First-principles data

At the DFT-r2SCAN level, a (110)-oriented surface of cubic Laves phase HoPt₂ (top layer half a layer of Pt, then HoPt) shows a displacement of surface platinum atoms away from the middle of the slab of -0.21 Å. At the r2SCAN+rVV10 level, SnP₂O₆F₂ (#147) (600 K) shows a cubic-to-harmonic force ratio in percent at classical thermal displacements of 18, a 100 × τ_4ph⁻¹/τ_total⁻¹ for heat-carrying modes of 24 and an off-diagonal contribution to lattice thermal conductivity in percent of 16. According to r2SCAN+rVV10, C₇H₆BrN₅ (#2) has a volume of 11.0 Å3/atom. According to DFT-r2SCAN, Mg₄RhAg (#123) has an elastic stiffness C11 of 120 GPa, an elastic stiffness C12 of 56.2 GPa, an elastic stiffness C13 of 49.9 GPa, an elastic stiffness C33 of 73.4 GPa, an elastic stiffness C44 of 63.7 GPa and an elastic stiffness C66 of 57.7 GPa. According to DFT-r2SCAN, Ta4CuGe (P4/mcc) has a Cu NQCC (absolute value) of 5.39 MHz, a highest-frequency Cu NQR line of 2.69 MHz, a principal component of the electric field gradient at the germanium site of 11.9 ×10²¹ V/m², an EFG asymmetry parameter η at the Ge site of 0.00, a Ge NQCC (absolute value) of 56.3 MHz and a highest-frequency Ge NQR line of 9.38 MHz. At the DFT-r2SCAN level, Y₂CuGa₃ (#69) shows an ε′(633 nm) of -4.2 and an imaginary permittivity ε″ at 633 nm of 13. According to DFT-r2SCAN, La₂MnPd₉ (#123) has a dNN(Mn–Pd) of 2.74 Å, a distance between nearest palladium atoms of 2.74 Å and a dNN(La–Pd) of 2.94 Å. At the r2SCAN+U+rVV10 level, CsBe2MnCl8 (P-1) shows a magnetic moment on the manganese atom of 3.90 μ_B. At the r2SCAN+rVV10 level, BaSrS₂ (#194) shows a bulk modulus of 49 GPa. According to r2SCAN+rVV10 with HSE06 band edges, antisite sulfur on the cadmium sublattice in Cd₄Te₃S (#31) (Wyckoff site 2a, (x, y, z) = (0, 0.83, 0.46), atomic chemical potentials minimizing the defect formation energy) (remark: further charges may be stable) has an E_form at the VBM (q = +2) of 2.15 eV, an E_form at the VBM (q = +1) of 2.02 eV, an E_form at the VBM (q = 0) of 2.30 eV, an E_form at the VBM (q = -1) of 3.45 eV and an E_form at the VBM (q = -2) of 4.51 eV. At the r2SCAN shifted to the HSE06 gap level, LiAmTi₂O₆ (#26) shows a long-wavelength index of refraction of 2.17, an ε∞ of 4.71, a RI at 589 nm of 2.23, a birefringence in the long-wavelength limit of 0.080, a double refraction for 589 nm light of 0.089 and an Abbe value of 23. At the DFT-r2SCAN level, Nb₂V₃Fe (#166) shows an elastic stiffness C11 of 299 GPa, an elastic stiffness C12 of 137 GPa, an elastic stiffness C13 of 146 GPa, an elastic stiffness C33 of 274 GPa, an elastic stiffness C44 of 81.0 GPa and an elastic stiffness C14 of 6.8 GPa. According to HSE06 with spin–orbit coupling, electrons in ZrIrBi (F-43m) has a Seebeck coefficient (1e+18 cm⁻³ doping, 300 K) of -242 uV/K, a Seebeck coefficient (1e+19 cm⁻³ doping, 300 K) of -91 uV/K and a Seebeck coefficient (1e+20 cm⁻³ doping, 300 K) of -31 uV/K. According to DFT-r2SCAN, BaHfV₂O₈ (#164) (biaxial ε∥ = -1%, (101̄0) plane) has a min. optical phonon freq. at Γ (imag. as negative) of 26.23 1/cm, an average electronic part of the relative permittivity of 3.641 and an orientationally averaged refractive index in the long-wavelength limit of 1.908. According to DFT-r2SCAN, Sc₆Ni₅Pd (#65) has a wavelength of the reflectance dip of 520 nm and a reflectance at the local minimum of the reflection spectrum of 33 %. According to DFT-r2SCAN, Y4COS2 (P2/m) has a R(450 nm) of 22 %, a R(550 nm) of 17 %, a R(633 nm) of 26 % and a R(650 nm) of 32 %. According to DFT-r2SCAN, Sr₈RhSi₂O₁₄ (#5) has a spacing between the uppermost valence band and the next one of like spin of 0.03 eV. According to DFT-r2SCAN, a (101̄1)-oriented surface of Y₆ZrO₁₂ (#148) (top layer O, then O and Y) has an E_surf of 1.28 J/m^2. According to DFT-r2SCAN, PbMn₄S₈ (#166) has a dNN(Mn–S) of 2.37 Å and a dNN(Pb–S) of 2.91 Å. At the DFT-HSE06 level, titanium monotelluride (TiTe) (#187) shows a calculated energy band gap of 0.00 eV. At the revPBE+D3 level, BiTeCl (P63mc) shows an E_f of -0.63 eV per atom. When it is measured, the formation enthalpy is -165.2 kJ/mol (298 K, from decomposition vapour pressure data). According to DFT-r2SCAN, a V₃Rh/c-BN(110) Schottky contact has an interfacial energy per unit area (γ_int) of 3.57 J/m^2. According to DFT (LDA), Hg₂SnSiP₄ (#82) has an E_f of -0.05 eV per atom. According to DFT-r2SCAN, Ti₈C₄O₃ (#12) has a PDOS(EF) of titanium 3d orbitals per eV per atom of Ti of 0.70, a PDOS(EF) of carbon 2p orbitals per eV per atom of C of 0.076 and a PDOS(EF) of oxygen 2p orbitals per eV per atom of O of 0.071. At the DFT-r2SCAN level, KAgAlF6 (C2) shows an occupation n_2p per F atom of 5.7 and a barycentre of the filled part of the F 2p band referenced to the valence band edge Ev of -3.11 eV. At the PET-OMAD-S (machine-learned potential) level, TiSi₄C₅ (#82) shows a G_VRH of 107.2 GPa, a Hill-averaged Young's modulus of 272.6 GPa, a C11 of 315.9 GPa, a C12 of 131.1 GPa, a C13 of 146.9 GPa and a C33 of 305.9 GPa. According to r2SCAN with spin–orbit coupling, SrYbI₄ (#10) has a spin-orbit-induced spin splitting in the valence band of 0.00 meV, a linear-in-k valence-band spin-splitting parameter of 0.00 eV Å, an energy separation of the spin-split conduction bands of 0.00 meV and a SOC-induced spin-splitting parameter α (conduction band) of 0.00 eV Å. At the r2SCAN+rVV10 level, Li₂YNpCl₈ (#10) shows an unsigned on-site spin magnetic moment (Np, w/ SOC) of 3.52 μ_B and a total ms (with SOC) of 3.87 μB per formula unit. According to DFT-PBEsol, MoPt₂ (#71) (under uniaxial strain of -3% in the [010] direction, other dimensions fixed) has a min. optical phonon freq. at Γ (imag. as negative) of 123.1 1/cm. According to DFT-r2SCAN, Ga₂Al₂GeO₈ (#12) has a calculated energy band gap of 3.79 eV. According to HSE06 with spin–orbit coupling, hole carriers in AgBiP₂S₆ (#2) has a Seebeck coefficient (1e+18 cm⁻³ doping, 600 K) of 677 uV/K, a Seebeck coefficient (1e+19 cm⁻³ doping, 600 K) of 478 uV/K, a Seebeck coefficient (1e+20 cm⁻³ doping, 600 K) of 280 uV/K and a Seebeck coefficient (1e+21 cm⁻³ doping, 600 K) of 89 uV/K. At the DFT-r2SCAN level, a cobalt-on-platinum substitution (12-fold site) in CaPt₇Bi₂P₂ (#139) (on 1 of 14 sublattice sites) shows an energy of substitution of 1.91 eV.